## Ga4AlP5 in #160
PET-OMat-S (machine-learned potential) results
lowest optical-branch frequency at the BZ center (negative for an imaginary mode): 56.91 cm^-1

## YRuIrGe2 in #119
r2SCAN results
occupation n_4d per Y atom: 2.0
band center ε_4d − EF of occupied Y states: -2.82 eV
occupation n_4d per Ru atom: 7.5
band center ε_4d − EF of occupied Ru states: -2.44 eV
occupation n_5d per Ir atom: 8.1
band center ε_5d − EF of occupied Ir states: -3.27 eV

## Au4Ge2Bi3 in P-1
r2SCAN results
Im ε_inter at ħω = 3 eV: 13
Im ε_inter at ħω = 5 eV: 5.2

## ScV2O6 in #8, at 300 K
r²SCAN+U results
lattice thermal conductivity along the a axis within a single 100 nm grain: 1.9 W/m-K
intragrain lattice thermal conductivity along b for a grain size of 100 nm: 3.2 W/m-K
intragranular κ_lat along the c axis (grain size 100 nm): 2.5 W/m-K

## Ti3Ir2Sn3 in #189, hafnium dopant on a titanium site, 1 in 9
r2SCAN results
unit-cell edge length a: 7.446 Å
c: 3.007 Å
mean distance between the dopant and its 12 nearest neighbours: 2.944 Å
ΔV_atom/V_atom: 1.330 %

## CaCu2O3 in Pmmn, +1.5% uniaxial strain along [100]
optB88-vdW results
average DOS within approximately ±0.4 eV of the Fermi level: 0.306 states/eV per atom
E_strained − E_unstrained: 1.287 meV per atom
uniaxial stress (+ tensile, − compressive): 1.923 GPa

## CaHgI4 in P2/m
r²SCAN+rVV10 shifted to the HSE06 gap results
calculated absorption onset relative to the band gap: 0.30 eV
direct absorption edge (α = 10 μm⁻¹): 2.85 eV
direct-transition absorption coefficient α(589 nm): 0.00 per μm
theoretical maximum power conversion efficiency of a 0.5 μm thick solar cell from direct absorption: 12.2 %

## CaZnV2O7 in #5
r2SCAN results
compression modulus: 92 GPa

## Mg3B2N4 in Pnna
r2SCAN results
net magnetic moment μ: 0.00 Bohr magnetons per atom

## In3SbTe2 in Immm
r²SCAN+rVV10 results
principal EFG component Vzz at the Sb site: -3.04 ×10²¹ V/m²
ηQ(Sb): 0.86
Sb quadrupolar coupling constant CQ (absolute value): 39.9 MHz
highest ν_NQR(Sb): 10.8 MHz

## cubic indium digermanate, indium vacancy, in the growth that favours it most
r²SCAN with HSE06 band edges results
E_form at the VBM (q = +3): 2.99 eV
E_form at the VBM (q = +2): 3.29 eV
E_form at the VBM (q = 0): 5.68 eV
E_form at the VBM (q = -2): 7.78 eV
E_form at the VBM (q = -3): 9.27 eV

## Ni2CrTe3 in P21/m
r²SCAN+rVV10 results
net magnetic moment μ: 0.00 Bohr magnetons per atom

## Cd3Ga2Si2As2P2S4 in #7
TASK results
calculated difference between the minimum direct gap and the fundamental gap with the TASK functional: 0.00 eV

## Fr4KP4 in #8
HSE06 results
max. abs. magnetic moment per P atom (within atomic spheres): 0.11 Bohr magnetons

## hexagonal close-packed argon, at 2 GPa
MS1 results
calculated lowest direct bandgap: 10.03 eV
measured: Ar (Fm-3m) at ambient pressure: band gap = 14.15 eV

## ScMgB4 in #191
r2SCAN results
shear modulus G: 146 GPa
Young's modulus of elasticity: 340 GPa